Experimental results

| formula | volume of the conventional unit cell [Å³], measured |
|---|---|
| BaNi2As2 (ThCr2Si2 type, I4/mmm, 10 atoms per cell, single crystal, 200 K, single-crystal neutron diffraction) | 200 |
| Ca3TaGa3Si2O14 (P321, Z = 1, single crystal, 293 K, single-crystal X-ray diffraction) | 284 |